When tetragonal Lu4S3Si (space group I4/mmm) is calculated with r2SCAN+rVV10, the B_0 is 98 GPa.
We ran r2SCAN+rVV10 on tetragonal BiCaSc (space group I4/mmm) and found that its B_0 is 49 GPa.
We ran r2SCAN+rVV10 on PbSe (space group Pm-3m) and found that its B_0 is 58 GPa. Experiment gives PbSe (Fm-3m) a bulk modulus of 54.1 GPa.
When trigonal CMn4NZn2 (space group P-3m1) is calculated with DFT (r2SCAN), the B_0 is 115 GPa.
We ran DFT (PBEsol) on Au2AgIn (space group P4/mmm) and found that its B_0 is 126 GPa.
When orthorhombic NTi6 (space group Cmmm) is calculated with DFT (PBEsol), the B_0 is 130 GPa.
When cubic N3PSc4 (space group Pm-3m) is calculated with DFT (PBEsol), the B_0 is 161 GPa.
When Ba5ClMn3O12 apatite is calculated with r2SCAN+U, the B_0 is 62 GPa.
When tetragonal AlCrN16Zr12 (space group P4/mmm) is calculated with DFT (PBEsol), the B_0 is 250 GPa.
We ran DFT (r2SCAN) on orthorhombic Fe2HNi4 (space group Cmmm) and found that its B_0 is 203 GPa.
We ran DFT (r2SCAN) on cubic Mn4Sb12Th (space group Im-3) and found that its B_0 is 45 GPa.
We ran DFT (r2SCAN) on hexagonal PdSb2Sc6 (space group P-62m) and found that its B_0 is 79 GPa.